{"compound": "Ge2ON2(010)/TeO3(10-11) heterointerface", "method": "r²SCAN+rVV10 with HSE06 band edges", "valence-band edge of Ge2ON2 above that of TeO3 [eV]": 0.70, "conduction-band edge of Ge2ON2 above that of TeO3 [eV]": 2.01}
{"compound": "orthorhombic Ba4PdSi3", "space_group": "Pmm2", "method": "r2SCAN", "calculated band gap [eV]": 0.0}
{"compound": "ZrRhSb", "space_group": "F-43m", "system": "interstitial H", "method": "r²SCAN with HSE06 band edges", "trap level Et − Ev (+1/-1) [eV]": 1.02, "trap depth Ec − Et (+1/-1) [eV]": 0.52}
{"compound": "orthorhombic BaNi2TiO6", "space_group": "Cmc21", "method": "r²SCAN+U", "maximum magnetic moment on an individual atom [μ_B]": 0.96, "spontaneous magnetization [T]": 0.00, "energy by which FM order is favored over the best competing order [meV per magnetic atom]": -8}
{"compound": "hexagonal KPu2S3", "space_group": "P63/mmc", "method": "r²SCAN+rVV10", "ΔE_hull [meV per atom]": 35, "cohesive energy [eV/atom]": 4.93, "mass density [g/cc]": 6.84, "E_form (SOC) [eV/atom]": -1.974}
{"compound": "cubic LiZnGe", "space_group": "F-43m", "method": "PBEsol", "lowest optical-branch frequency at the BZ center (negative for an imaginary mode) [cm⁻¹]": 108.8}
{"compound": "triclinic C13H14FeO5", "space_group": "P-1", "method": "r²SCAN+rVV10", "ΔE(VB1–VB2) [eV]": 0.00}
{"compound": "C24H26Cd2N4O10", "space_group": "P-1", "system": "(010) surface, ending in H (out of HO) over H (out of CH2O2), CH (out of CH2), H (out of CH2), Cd, CHO2 (out of CH2O2), O (out of HO) and HN", "method": "r²SCAN+rVV10", "Δz of surface H (positive away from the slab center) [Å]": -0.01}
{"compound": "BaSr2Tc3O9", "space_group": "I4/mmm", "method": "HSE06", "ΔHf [eV/atom]": -2.3}
{"compound": "orthorhombic YTaN2O", "space_group": "Fmm2", "method": "TASK", "calculated band gap [eV]": 2.1, "experimental value": "YTaN2O (alloy, Pnma): band gap = 2.1 eV (diffuse reflectance)"}
{"compound": "rhombohedral zinc silicon nitride", "space_group": "R3m", "method": "MS1", "mean atomic volume [A^3/atom]": 11}
{"compound": "rhombohedral lutetium tungstate", "space_group": "R-3c", "method": "HSE06", "calculated band gap [eV]": 6.2}
{"compound": "tetragonal Mg2Ir", "space_group": "I4/mcm", "method": "r2SCAN", "magnesium electric field gradient (Vzz) [×10²¹ V/m²]": -3.41, "EFG asymmetry parameter η at the Mg site": 0.84, "modulus of the magnesium nuclear quadrupole coupling e²Qq/h [MHz]": 16.4, "frequency of the uppermost Mg NQR line [MHz]": 4.46}
{"compound": "Sr3Ni2Cu2Sb4", "space_group": "P-3m1", "method": "r²SCAN+rVV10", "Re(ε) at 633 nm": 8.1, "Im(ε) at 633 nm": 7.3}
{"compound": "La2W3O12", "space_group": "Pbcn", "method": "r²SCAN0", "mean atomic volume [A^3/atom]": 24}
{"compound": "orthorhombic InGaSnGe2Te", "space_group": "Pmma", "system": "(010) facet", "method": "r²SCAN+rVV10", "electron work function [eV]": 4.4}
{"compound": "α-quartz SiO2", "space_group": "P3221", "system": "interstitial H next to interstitial O", "method": "HSE06", "binding energy for p-type limit, EF = Ev (energy released on pairing) [eV]": -0.69, "binding energy for EF = Ev + Eg/2 (energy released on pairing) [eV]": 3.14, "binding energy for n-type limit, EF = Ec (energy released on pairing) [eV]": -1.26, "binding energy for neutral defects (energy released on pairing) [eV]": 3.70}
{"compound": "cubic barium aluminum niobate", "space_group": "Fm-3m", "method": "HSE06", "mean atomic volume [A^3/atom]": 13}
{"compound": "rhombohedral In2ZrN2", "space_group": "R-3m", "method": "r²SCAN+D3(BJ)", "reciprocal of the direction-averaged inverse hole effective mass [mₑ]": 0.152}
{"compound": "tetragonal CrRh8", "space_group": "I4/mmm", "method": "r²SCAN + spin-orbit coupling", "magnetocrystalline anisotropy coefficient [MJ/m³]": -0.62, "E_MAE [meV per magnetic atom]": -0.47}
{"compound": "triclinic C4H4Cl2", "space_group": "P-1", "system": "3 GPa", "method": "TASK", "electron effective mass m* [mₑ]": 0.99}
{"compound": "tetragonal Sc4Sb2PTe", "space_group": "P4/mmm", "method": "PBEsol", "density of states N(E) averaged over approximately EF ± 0.2 eV [states/eV per atom]": 0.275, "polycrystalline shear modulus in the Voigt-Reuss-Hill approximation [GPa]": 44.92, "E_Hill [GPa]": 113.2, "elastic constant C11 [GPa]": 184.4, "elastic constant C12 [GPa]": 25.56, "elastic constant C13 [GPa]": 26.27}
{"compound": "tetragonal HfNi6Sn", "space_group": "P4/mmm", "method": "r2SCAN", "absorptive part of the interband relative permittivity at 3 eV": 13, "absorptive part of the interband relative permittivity at 5 eV": 8.8}
{"compound": "BiNb4Se8", "space_group": "Imm2", "method": "r2SCAN", "spontaneous magnetization [T]": 0.022, "spin polarization ratio at the Fermi level [%]": -62}
{"compound": "monoclinic Na2Mg(SO4)2·4H2O", "space_group": "P21/c", "method": "r2SCAN", "electron effective mass m* [mₑ]": 0.53}
{"compound": "rhombohedral Sc4RhAgGa2", "space_group": "R-3m", "method": "r2SCAN", "bare intraband plasma frequency ħω_p [eV]": 4.07, "smallest principal value of unscreened ħω_p [eV]": 3.80, "lowest volume plasmon energy Ep [eV]": 13.20, "solar absorptance αs (opaque) [%]": 47, "T_lum (film thickness 10 nm) [%]": 36, "energy width ΔE of the hyperbolic window [eV]": 0.00}
{"compound": "tetragonal ordered Ca0.25Sr0.75S", "space_group": "P4/mmm", "system": "biaxial ε∥ = +3%, (100) plane", "method": "r²SCAN+D3(BJ)-ATM", "lowest optical-branch frequency at the BZ center (negative for an imaginary mode) [cm⁻¹]": 62.51, "mean electronic dielectric constant ε∞": 4.306, "long-wavelength refractive index n∞ averaged over polarisation directions": 2.075}
{"compound": "orthorhombic BaGe2O2N2", "space_group": "Pbcn", "method": "r²SCAN shifted to the HSE06 gap", "real part of the refractive index for E ∥ a at 589 nm": 2.00, "refractive index along the b axis at 589 nm": 1.97, "index of refraction for c-polarized light (589 nm)": 2.00}
{"compound": "orthorhombic Ba2PtCuAl4", "space_group": "Amm2", "method": "SevenNet-l3i5 (machine-learned potential)", "ΔHf [eV/atom]": -0.5}
{"compound": "double perovskite strontium aluminum niobate", "system": "Mn(Nb), 1-in-4 replacement", "method": "PBEsol", "remark": "doubtful: the moment doesn't fit the electron count, so bands are partly filled on this k-mesh", "net μ_spin per cell [μ_B]": 2.502, "maximum local spin moment [μ_B]": 1.921}
{"compound": "InSe(0001) [P-6m2]/Cs2P3(111) interface", "method": "r²SCAN+rVV10", "work per unit area to separate the interface into two free surfaces [J/m^2]": 0.270, "d_min (film–substrate) [Å]": 3.63, "interface dipole barrier [eV]": 1.89}
{"compound": "Sc6Al4N3", "space_group": "P4/mmm", "method": "r2SCAN", "incompressibility [GPa]": 111}